compound; symmetry; case; expt.; theory; remark; result
SbBr2; I4/mcm; -; -; r²SCAN+rVV10; -; "minimum ħω_p over polarizations 0.57 eV; α_sol (flat surface) 53 %; −ε′/ε″ (633 nm) 0.00; reflectance at 633 nm 49 %"
Ag1 Cl3 Rb2; Pnma, orthorhombic; -; -; DD-r²SCANH with spin-orbit coupling; -; computed electronic band gap 6.45 eV
TaN; P63/mmc; -; TaN (ε, hexagonal B35): resistivity 128 μΩ cm; DFT (PBEsol); -; electrical resistivity at 300 K 20.4 μΩ-cm
Hf2IrGe; Cmc21; -; -; DFT (r2SCAN); -; atomic volume 18.4 Å³ per atom
Ba1 Ge1 O6 Te1; P312, trigonal; -; -; DFT (r2SCAN); -; "crystal density 5.44 g/cc; formation energy ΔEcp relative to the most competing phases -55 meV per atom; cohesion energy 4.76 eV atom⁻¹"
F4 Li1 Mo1; Cmmm, orthorhombic; -; -; a learned potential, quasi-harmonic to first order, on a structure that the potential relaxed and DFT didn't; -; "average linear thermal expansion coefficient at 300 K (machine-learning potential) 16.9 10⁻⁶/K; thermodynamic Grüneisen parameter at 300 K computed with a machine-learned interatomic potential 0.98; thermal pressure coefficient at 300 K from a machine-learning potential 2.86 MPa/K; linear thermal expansion coefficient along the a axis at 300 K from a machine-learning potential 26.0 10⁻⁶/K; coefficient of thermal expansion in the b direction at 300 K calculated with a machine learning interatomic potential 14.4 10⁻⁶/K; linear thermal expansion coefficient αc at 300 K calculated with a machine learning interatomic potential 10.3 10⁻⁶/K"
Br2 Cu1; P21/c, monoclinic; -; Br2 Cu1 (C2/m): ordered moment 0.39 μB (for Cu, 1.8 K, neutron powder diffraction); r²SCAN+rVV10; -; "maximum local magnetic moment 0.49 μB; μ_0M_s 0.00 T; energy of the lowest non-ferromagnetic order relative to the ferromagnetic state -7.8 meV per magnetic atom"
C2 Ge1 Si1; P-6m2, hexagonal; -; -; DFT (LDA); -; electron effective mass 0.36 m0
As4 Be8 Si1; I4/m, tetragonal; -; -; DFT (r2SCAN); -; computed electronic band gap 0.54 eV
H6 In1 K2 Rh1; R-3m, rhombohedral; -; -; a calculation of effective masses (r²SCAN on HSE06's structure, without spin-orbit coupling); -; "hole effective mass in the lightest direction 0.19 m0; mh* along the heaviest direction 0.36 m0; splitting between the top two valence bands at the VBM 1.78 eV; smallest vertical gap to the next band up among states near the conduction band edge 0.21 eV; smallest energy separation to the next band among states near the valence band maximum 1.68 eV; energy separation between the CBM and the opposite-spin conduction band edge 0.00 eV"
Mg2 O3 Zn1; I4/mmm, tetragonal; under biaxial strain of +1.5% in the (001) plane; -; MS2; -; electron effective mass 0.29 m0
wurtzite ZnO; -; under biaxial strain of -2.4% in the (0001) plane; "unstrained ZnO (P63mc): thermal conductivity 60 W/(m K) (ceramic, 298 K, 0.5% porosity), thermal conductivity 54 W/(m K) (single crystal, along c, 300 K); unstrained ZnO (wurtzite, P63mc): thermal conductivity 60 W/(m K) (in the basal plane)"; DFT (PBEsol); -; "lowest optical phonon frequency at Γ (imaginary shown as negative) 80.76 cm-1; κl,avg (300 K) 44.71 W/(m·K); in-plane (⊥ c) lattice thermal conductivity at 300 K 40.64 W/(m·K); c-axis lattice thermal conductivity at 300 K 52.83 W/(m·K); mean κ_lat of the monoisotopic crystal at T = 300 K 50.07 W/(m·K)"
Cs1 O3 P1; Pbcm, orthorhombic; -; -; r²SCAN+rVV10; -; "crystal density 3.47 g/cc; cohesion energy 5.04 eV atom⁻¹"
CsCl-type RhIn; Pm-3m, cubic; -; -; DFT (r2SCAN); -; "crystal density 10.99 g/cc; formation energy ΔEcp relative to the most competing phases -46 meV per atom; cohesion energy 4.44 eV atom⁻¹; DOS at the Fermi level 0.64 per eV per atom"
Au2 Cd2 Pd1; I4/mmm, tetragonal; -; -; DFT (r2SCAN); -; "crystal density 13.53 g/cc; cohesion energy 2.88 eV atom⁻¹; DOS at the Fermi level 0.31 per eV per atom"
orthorhombic perovskite TbRhO3; -; -; -; DFT (r2SCAN); -; "maximum directional lattice thermal conductivity at 300 K from the Boltzmann transport equation with r2SCAN 6.32 W/(m·K); Λ at κ_cum/κL = 0.5 (r2SCAN phonon BTE, 300 K) 22.0 nm; r2SCAN-BTE orientationally averaged lattice thermal conductivity at 300 K in the isotopically pure limit 5.54 W/(m·K); four-phonon contribution to the total scattering rate of heat-carrying phonons at 300 K (BTE, r2SCAN) 21 %"
O6 Rb1 Sc1 Ta2; I-42m, tetragonal; -; -; MACE-MPA-0 (machine-learned potential); -; lowest optical phonon frequency at Γ (imaginary shown as negative) -193.2 cm-1
wurtzite BP; P63mc, hexagonal; pressurized to 6 GPa; BP (zincblende, F-43m) at ambient pressure: thermal conductivity 4.6 W/(cm K); DFT (PBEsol); -; "lowest optical phonon frequency at Γ (imaginary shown as negative) 207.1 cm-1; κl,avg (300 K) 536.9 W/(m·K); in-plane (⊥ c) lattice thermal conductivity at 300 K 578.5 W/(m·K); c-axis lattice thermal conductivity at 300 K 453.9 W/(m·K); mean κ_lat of the monoisotopic crystal at T = 300 K 596.2 W/(m·K)"
VO; Pmmn; -; VO (Fm-3m): density 5.758 g/cm³; r²SCANh; -; "computed Eg^dir 3.24 eV; crystal density 5.66 g/cc"
hexagonal close-packed Ti; -; -; -; PET-MAD-S 1.6 (machine-learned potential); -; lowest optical phonon frequency at Γ (imaginary shown as negative) 118.2 cm-1
As1 Ba2 Cs1 H2; P-3m1, trigonal; -; -; r²SCAN+D3; -; atomic volume 32.0 Å³ per atom
cubic AlSb; -; under uniaxial strain of -1.6% in the [110] direction; unstrained AlSb (F-43m): highest zone-centre phonon 319 cm⁻¹ (infrared reststrahlen reflectivity); DFT (PBEsol); without LO-TO splitting; highest phonon wavenumber at q = 0 (without LO–TO splitting) 315 cm-1
CaCl2; P42/mnm; -; "CaCl2 (Pnnm): cohesive energy 4.23 eV per atom; CaCl2 (hydrophilite, Pnnm): density 2.15 g/cm³"; r²SCAN+rVV10; -; "crystal density 2.19 g/cc; formation energy ΔEcp relative to the most competing phases 13 meV per atom; cohesion energy 4.41 eV atom⁻¹"
Bi2 Li1 Na5; P4/nmm, tetragonal; -; -; r²SCAN+rVV10; -; "shear modulus 14 GPa; tensile modulus 35 GPa"